Simulation summary

DFT (r2SCAN) run on Si1 Ta1 Ti1 in Fmmm, #69 finished: G = 128 GPa, Young's modulus of elasticity = 314 GPa
DFT (r2SCAN) run on RbLu(SO4)2 in P2/c, at 600 K finished: intragranular κ_lat along the a axis (grain size 100 nm) = 0.63 W/m-K, c-axis κph within one 100 nm crystallite = 0.88 W/m-K
PET-OMAD-S (machine-learned potential) run on Al1 Hg1 Se1 Te3 Tl1 in P1, #1 finished: lowest zone-center optical phonon frequency (negative if imaginary) = 34.82 1/cm
r2SCAN+U run on Am1 O15 Sr4 Ti5 in C2/m, #12 finished: shortest Ti–O distance = 1.95 angstrom, shortest Am–O distance = 2.74 angstrom, shortest Sr–O distance = 2.75 angstrom
hybrid DFT (HSE06) run on ordered In1.5Ga0.5O3 in Ia-3, #206, O 1s level finished: core-level binding energy referenced to the VBM = 526.57 eV
hybrid DFT (HSE06) run on CaMo5O8 in P21/c finished: theoretical band gap Eg = 0.70 eV
DFT (r2SCAN) run on Nb5Bi in Cmmm finished: Nb–Nb nearest-neighbor distance = 2.85 angstrom, shortest Nb–Bi distance = 2.92 angstrom
DFT (r2SCAN) run on Ti1 W3 in P4/mmm, #123 finished: g(EF) = 0.85 per eV per atom
r2SCAN + spin-orbit coupling run on Ca3 Lu4 O9 in R3, #146, hole carriers (remark: The holes are so heavy that they may hop rather than move in bands, which the calculation assumes) finished: Seebeck coefficient (1e+18 cm⁻³ doping, 900 K) = 822 uV/K, Seebeck coefficient (1e+19 cm⁻³ doping, 900 K) = 623 uV/K, Seebeck coefficient (1e+20 cm⁻³ doping, 900 K) = 425 uV/K, Seebeck coefficient (1e+21 cm⁻³ doping, 900 K) = 228 uV/K
DFT (r2SCAN) run on Sr2Au3Sn4Ge in P-4m2 finished: size of the Ge NMR quadrupolar coupling CQ = 50.0 MHz, highest-frequency Ge NQR line = 8.33 MHz
DFT (r2SCAN) run on Bi1 O2 Y2 in I4/mmm, #139 finished: electric field gradient Vzz at O = 1.08 ×10²¹ V/m², EFG asymmetry parameter η at the O site = 0.00, size of the O NMR quadrupolar coupling CQ = 0.670 MHz, highest-frequency O NQR line = 0.201 MHz
r2SCAN+rVV10 with HSE06 band edges run on Zr9S2(110) contact to WSe2(0001) (remark: this method failed a lab check: a barrier's change between two metals on one substrate) finished: Ec − EF at the interface = 0.63 eV, EF − Ev at the interface = 0.79 eV
DFT (r2SCAN) run on Ca1 Cu5 Y4 in P4/mmm, #123 finished: volume-normalized absorption cross section of a small nanosphere in water (400–700 nm) = 32 μm²/μm³, volume-normalized absorption cross section of a small nanosphere in water (700–1350 nm) = 6.0 μm²/μm³
B3LYP run on F2 O2 Pd1 in P-1, #2 finished: theoretical largest spacing between adjacent energy levels near the Fermi level = 2.485 eV, theoretical highest occupied to lowest unoccupied eigenvalue gap = 2.485 eV
r2SCAN+rVV10 run on Al1 Cr1 S3 in Cmc21, #36 finished: asymptotic Curie temperature = 120 K
r2SCAN with HSE06 band edges run on Mg3WN4 in Pmn21, W on Mg's site, site 4b at 0.25 0.33 0.5 finished: ε(+4/+3) − Ev = 0.97 eV, Ec − ε(+4/+3) = 3.86 eV, ε(+3/+2) − Ev = 1.70 eV, Ec − ε(+3/+2) = 3.13 eV, ε(+2/+1) − Ev = 2.21 eV, Ec − ε(+2/+1) = 2.62 eV
DFT (r2SCAN) run on Ir3 Mg2 Zn3 in Amm2, #38 finished: Ir 5d contribution to N(EF) in states per eV per Ir atom = 0.85, Zn 3d contribution to N(EF) in states per eV per Zn atom = 0.021
r2SCAN+rVV10 run on C7H5Cl2NS in P21/c, #14 finished: electron effective mass = 5.60 m0
DFT (r2SCAN) run on TiNb10 in C2/m finished: colour parameter L* = 78, colour parameter a* = 2, b* value = -2, CIELAB chroma C* = 3
DFT (r2SCAN) run on Ba2 Cu6 O13 Sr2 Y2 in Fmm2, #42 (remark: without LO-TO splitting) finished: top zone-centre optical mode = 650 1/cm
DFT (r2SCAN) run on Hf2 Si2 V1 in P4/mbm, #127 finished: electronic density of states N(EF) with SO coupling = 0.45 per eV per atom, cohesive energy per atom with spin-orbit coupling (SOC) = 5.97 eV per atom
r2SCAN+SOC run on Al2 In2 N3 P1 in P3m1, #156 finished: theoretical band gap Eg = 0.00 eV
DFT (r2SCAN) run on Ru3 Ti5 in P4/mmm, #123 finished: G = 96.7 GPa, Young's modulus of elasticity = 248 GPa, Poisson ratio (ν) = 0.28, mass density = 7.53 g/cm3, bulk modulus (K) = 188 GPa, universal anisotropy factor AU = 0.29
DFT (r2SCAN) run on Heusler Co2TiSn finished: magnetic moment = 0.50 Bohr magnetons per atom [observed: net moment = 0.492 μB/atom (at 5 K, by SQUID magnetometry, on a polycrystal)]
DFT (r2SCAN) run on Si2 Sn3 Y2 in C2/m, #12 finished: ΔEf = -0.40 eV per atom
DFT (r2SCAN) run on Ca2 Ga1 Rh3 Si4 in P-4m2, #115 finished: resistivity × MFP, worst axis = 31.8 ×10⁻¹⁶ Ω m²
DFT (r2SCAN) run on beta-NaFeO2-type MgSnN2 finished: mean static relative permittivity εs = 9.5, mean polar optical phonon energy = 83 meV, mean energy of the phonon modes ⟨Eph⟩ = 49 meV
DFT (r2SCAN) run on In5 Ir2 Y4 in P2/m, #10 finished: resistivity × MFP, worst axis = 24.2 ×10⁻¹⁶ Ω m²
DFT (r2SCAN) run on Ir9 Ti1 W2 in P4/mmm, #123 finished: average QTAIM atomic volume of Ti = 8.5 Å^3, average QTAIM atomic volume of W = 11.9 Å^3, average QTAIM atomic volume of Ir = 15.7 Å^3
r2SCAN+rVV10 run on Eu2 I2 Te1 in R-3m, #166 finished: absolute local spin moment on Eu including SOC = 6.88 μ_B, total spin magnetic moment with spin-orbit coupling = 13.96 μB per formula unit
r2SCAN0 run on Ag6 O6 Te1 in R-3, #148 finished: theoretical min. direct gap = 2.749 eV
DFT (r2SCAN) run on Al2 Ir2 La1 in I4/mmm, #139 finished: G = 26.3 GPa, Young's modulus of elasticity = 74.1 GPa, Poisson ratio (ν) = 0.41, mass density = 10.1 g/cm3, bulk modulus (K) = 134 GPa, universal anisotropy factor AU = 0.75